Calculations on Tl2GaF8 (space group C2/m) with r²SCAN yield a real part ε1 of the complex permittivity for 633 nm light of 1.0 and an imaginary part of the dielectric function at 633 nm of 0.09.
Calculations on NiPt2Zr (space group #123) with PBEsol yield a Debye temperature ΘD from the average sound velocity of 361.3 K.
Calculations on Al3La3O12Sc2 (space group #230) with r²SCAN yield a bulk modulus B of 158 GPa.
Calculations on MgGeIn2Sb2O8 (space group Cm) with SevenNet-0 (machine-learned potential) (remark: doubtful: it relaxed to a cell whose proportions differ from the given one's by over 8%) yield an average volume per atom of 16.4 Å3/atom.
With PBEsol, we obtain for BrCl3Cs2F2Ge (space group #42) an E_form of -1.89 eV atom⁻¹.
Calculations on HoNi4As2 (space group P42/mnm) with r²SCAN yield an ωp (E ∥ a) of 2.4 eV and a plasma energy along the c axis of 3.6 eV.
Calculations on Sr6AsP3 (space group P21/c) with r2SCAN+rVV10 yield a minimum strontium–phosphorus bond distance d_min of 2.95 Å and a minimum strontium–arsenic bond distance d_min of 2.98 Å.
Calculations on GdRb2Te4Y (space group #164) with HSE06 yield a calculated minimum direct energy gap of 2.01 eV and a calculated fundamental gap including spin–orbit effects of 1.74 eV.
With HSE06 with spin-orbit coupling where it matters, averaged at 300 K, over all directions, we obtain for MgO6Sn2W (space group #146) an average hole effective mass (HSE06) of 0.49 m_0.
With r²SCAN, we obtain for NbPd8 (space group #139) an elastic constant C11 of 309 GPa, an elastic constant C12 of 111 GPa, an elastic constant C13 of 169 GPa, an elastic constant C33 of 247 GPa, an elastic constant C44 of 96.6 GPa and an elastic constant C66 of 35.7 GPa.
Calculations on BiO2Rb (space group #15) with r2SCAN+rVV10 yield a bulk modulus B of 32 GPa.
With r²SCAN, we obtain for RuZn5 (space group #71) an E_form of -0.14 eV atom⁻¹.
With r2SCAN+rVV10, we obtain for BiCl6Cs2Li (space group #225) a mean net atomic charge of Cs from Bader analysis of 0.88 e, a mean net atomic charge of Li from Bader analysis of 0.92 e, a mean net atomic charge of Bi from Bader analysis of 1.76 e and a mean net atomic charge of Cl from Bader analysis of -0.74 e.
With r2SCAN+U, we obtain for AgCr3O8 (space group #12) (300 K) a 50% thermal conductivity accumulation frequency of 67 cm-1 and a 90% thermal conductivity accumulation frequency of 276 cm-1.
Calculations on a BaTiO3(110) [P4mm]/BaZnO2(01-12) [P3121] stack with r2SCAN+rVV10 with HSE06 band edges yield a valence-band offset (BaTiO3 minus BaZnO2) of -0.86 eV and a conduction-band offset (BaTiO3 minus BaZnO2) of -1.56 eV.
Calculations on O7P2RbTi (space group #14) with r2SCAN+U yield a saturation magnetization of 0.075 T.
Calculations on Ni2AuInSb (space group P3m1) with MACE-MPA-0 (machine-learned potential) yield a Voigt–Reuss–Hill shear modulus of 38.73 GPa, an isotropic Young's modulus in the Voigt–Reuss–Hill (VRH) scheme of 103.5 GPa, a C11 of 157.4 GPa, a C12 of 95.16 GPa, a C13 of 63.95 GPa and a C33 of 191.1 GPa.
With HSE06, we obtain for gallium on the tin site (Ga_Sn) in Ga4O7Sn (space group #31) a transition level ε(+1/0) measured from the VBM of 2.24 eV, a transition level ε(+1/0) measured down from the CBM of 1.66 eV, a transition level ε(0/-1) measured from the VBM of 2.56 eV and a transition level ε(0/-1) measured down from the CBM of 1.35 eV.
With r²SCAN, we obtain for Mg2Si (space group Fm-3m) a frequency of the lowest Γ-point optical mode (negative values denote imaginary frequencies) of 266.5 cm-1, a directionally averaged lattice thermal conductivity κL at 300 K of 12.96 W/m-K and an orientation-averaged phonon thermal conductivity at 300 K for isotopically pure material of 14.11 W/m-K. In the lab, Mg2Si (Fm-3m) shows a thermal conductivity of 7.92 W/(m K) (300 K, measured total).
Calculations on Al13Fe4 (space group #12) with r²SCAN yield an average volume of iron atoms by Bader partitioning of 27.5 Å³ and an average volume of aluminum atoms by Bader partitioning of 9.9 Å³.
Calculations on CsLiGeF6 (space group P312) (-3% biaxial strain in the (0001) plane) with HSE06 yield a calculated electronic band gap of 8.52 eV.
With r²SCAN, we obtain for V2Tc (space group I4/mmm) a net magnetization of 0.00 μB per atom.
With r²SCAN, we obtain for O3SbY3 (space group #12) (300 K) a frequency at which the normalised accumulated lattice thermal conductivity for 100 nm crystallites reaches 50% of 65 cm-1 and a frequency at which the normalised accumulated lattice thermal conductivity for 100 nm crystallites reaches 90% of 219 cm-1.
With r²SCAN, we obtain for Be4GaNO4 (space group #44) a D_calc of 3.89 g/cc, an E_compound − E_competing phases of 179 meV atom⁻¹ and an E_coh of 5.75 eV atom⁻¹.